DFT results

PBEsol predicts that AuCu3-type YIn3 [Pm-3m] (+1% biaxial strain in the (001) plane, other dimensions held) has a mean density of states in a window of roughly ±0.2 eV centred on EF of 0.444 states/eV per atom, a ⟨vF⟩ of 7.318 10⁵ m/s, a polarization-averaged intraband plasma energy of 6.373 eV, an intraband plasma frequency ωp (E ∥ ab) of 6.272 eV, an unscreened plasma frequency along c of 6.569 eV and a ρ × λ (directional average) of 11.00 10⁻¹⁶ Ω m².

r²SCAN gives tetragonal Mg(BF₄)I [P4₂/ncm, #138] a formation energy per atom of -2.8 eV/atom.

r2SCAN+rVV10 predicts that ZnSi4P4Br2 [P-3m1] has a D_calc of 3.21 g/cm3, a formation energy ΔEcp relative to the most competing phases of 38 meV/atom and an energy of cohesion of 3.84 eV/atom.

r²SCAN gives CaBeSi [P-6m2] a D_calc of 2.24 g/cm3, an energy of cohesion of 3.89 eV/atom and a density of states at the Fermi level of 0.35 per eV per atom.

PET-OMat-S (machine-learned potential) predicts that cubic HfMoCo₄ [F4̄3m, #216] has a lowest zone-center optical phonon frequency (negative if imaginary) of 29.75 1/cm.

r²SCAN gives V2O5 [P4/n] an electronic contribution to the dielectric constant of 5.38, a lowest optic-mode frequency ω_opt,min of 96 1/cm, a highest zone-centre vibrational frequency including the LO shift of 1069 1/cm, a refractive index for light polarised along the slowest principal axis of 2.48 and a largest principal component of the Born dynamical charge on vanadium of 8.08 e. As measured, V2O5 (Pmmn) has an electronic permittivity of 4.

G0W0 with spin-orbit coupling predicts that monoclinic OsSbS [P2₁/c, #14] has a calculated band-gap energy of 1.5 eV. Experiment gives it a band gap of 1.2 eV (thermal gap, from data above 700 K, resistivity vs temperature).

PBE predicts that K2CO3 [P63/mmc] has a static k value of 9. Experiment gives K2CO3 (P21/c) a static permittivity of 5.6 (289 K).

r²SCAN predicts that orthorhombic Fe₃NiP₄ [Pmc2₁, #26] has an average volume per atom of 11 Å^3/atom.

r2SCAN+rVV10 predicts that tetragonal Sr₃Tl₂H₂ [I4/mmm, #139] has a magnetic moment of 0.0 μB per atom.

HSE06 predicts that BiInO3 [Pna21] has an average volume per atom of 14 Å^3/atom. In experiments on BiInO3 (Pna21), the volume is 13.99 Å³/atom (diffraction).

revPBE gives GaP a conduction-band effective mass of 0.32 m_0. In experiments on it, the electron mass is 0.34 m_e (300 K, optical).

HSE06, on the structure from r2SCAN, of the electrons alone, at long wavelengths gives triclinic KNO [P1̄, #2] a HSE06 refractive index of 1.565 and a birefringence Δn calculated with HSE06 of 0.286.

r²SCAN predicts that tetragonal ThAgAsO [P4/nmm, #129] has a G-modulus of 60 GPa and an E-modulus of 153 GPa.

PBEsol gives L12 ScIn₃ a C44 of 26.09 GPa, a Poisson's ratio νH in the Hill approximation of 0.322, a longitudinal wave speed cL in a polycrystal of 3.717 km/s, a transverse wave speed cT in a polycrystalline solid of 1.903 km/s and a Debye temperature (elastic) of 226.2 K.

r2SCAN+rVV10 gives RuOCl2 [Immm] a maximum atomic magnetic moment μ_max of 0.56 μ_B and a net magnetization of 0.00 T.

a learned potential, quasi-harmonic to first order, on a structure that the potential relaxed and DFT didn't predicts that Sc4Hf3Os5 [P4/mmm] has a MLIP-predicted CLTE at T = 300 K, averaged over the three axes of 5.4 ×10⁻⁶ K⁻¹, a mean linear thermal expansion coefficient from 300 to 1000 K predicted by a machine-learning potential of 5.7 ×10⁻⁶ K⁻¹, a Grüneisen parameter γ at 300 K (MLIP) of 0.97, a MLIP-predicted isochoric thermal pressure coefficient at 300 K of 2.06 MPa/K, a lattice thermal expansion coefficient (1/a)(da/dT) at 300 K with an ML potential of 4.9 ×10⁻⁶ K⁻¹ and an αb (300 K, MLIP) of 4.9 ×10⁻⁶ K⁻¹.

HSE06 gives monoclinic Na₄Sn₃F₁₀ [C2/c, #15] a calculated minimum direct band gap of 4.62 eV.

MACE-MPA-0+D3(BJ) (machine-learned potential) predicts that rhombohedral CsO₃Br [R3m, #160] has an average volume per atom of 21 Å^3/atom.

PBE gives SmCuS2 [P21/c] (remark: 4f moments left out) a magnetic moment of 0.0 μB per atom.

PBE predicts that white tin (Sn) has an average volume per atom of 28 Å^3/atom. Experiment gives it a volume of 27.06 Å³/atom (298 K, diffraction).

r²SCAN gives cubic ZrTcCoZn [F4̄3m, #216] an average volume per atom of 15 Å^3/atom.

r2SCAN+D3(BJ) gives L12 Ag₃Au [Pm3̄m, #221] an average volume per atom of 17 Å^3/atom.

r2SCAN+rVV10 gives trigonal Cs₂RaSbBr [P3m1, #156] (no spin) an average volume per atom of 50 Å^3/atom.